At the r²SCAN level, YIrPdIn (space group F-43m) shows a bulk modulus of 137 GPa. At the r²SCAN+U level, Be4Al5V3O16 (space group Pmn2_1) (remark: the magnetic order is undecided) shows a magnetic moment of 0.1 μB/atom. At the r²SCAN+rVV10 level, Y6AlTe5 (space group C2/m) shows an unscreened intraband plasma energy of 3.68 eV, a minimum principal-axis bare plasma energy ħω_p,min of 3.46 eV, an energy of the lowest-lying plasmon of 15.70 eV, a solar-weighted absorptance of an optically thick sample of 60 %, a visible transmittance T_vis at a film thickness of 10 nm of 49 % and a hyperbolic window width of 0.00 eV. According to r²SCAN, a Hf2AuAl3(01-15) slab (space group R-3m) has a surface energy per unit area of 1.9 J/m2. At the HSE06 level, La on Hf's site next to a vacancy of O in HfSiO4 (space group I41/amd) shows a μ_spin(q = +2) of 1 μ_B, a μ_spin(q = +1) of 0 μ_B, a μ_spin(q = -1) of 0 μ_B, a μ_spin(q = -2) of 1 μ_B and a μ_spin(q = -3) of 0 μ_B. According to an optimally tuned hybrid (PBE-based), In2Ti2O7 (space group C2/m) has an optimally tuned α_SR of 23.1 % and a spread of the WF selected for tuning of 1.07 Å². According to r²SCAN+rVV10, glassy Te66Se29Ge5 (remark: a learned potential made the glass) has a harmonic specific heat at 100 K of 0.183 J/g·K, a harmonic specific heat at 150 K of 0.203 J/g·K, a harmonic specific heat at 200 K of 0.212 J/g·K, a harmonic specific heat at 250 K of 0.216 J/g·K, a harmonic specific heat at 300 K of 0.219 J/g·K and a harmonic specific heat at 400 K of 0.222 J/g·K. Experimentally, NaNH2 (Fddd) has a volume of 11.79 Å³/atom (diffraction). At the r²SCAN level, alpha-NaNH2 shows a V/N of 11 Å3/atom.